{"formula": "Mn3H4C4P2O10 (P-1, Z = 2, 293 K, diffraction)", "source": "experimental", "unit cell volume [Å³]": 503}
{"formula": "K2SrNi(NO2)6 (J2_1 or related cubic structure, Fm-3, 88 atoms per cell)", "source": "experimental", "unit cell volume [Å³]": 1160}
{"formula": "MgH20S2N2O14 (P21/c, 78 atoms per cell, diffraction)", "source": "experimental", "unit cell volume [Å³]": 707}
{"formula": "Na4P2O7 (P212121, 52 atoms per cell, diffraction)", "source": "experimental", "unit cell volume [Å³]": 681}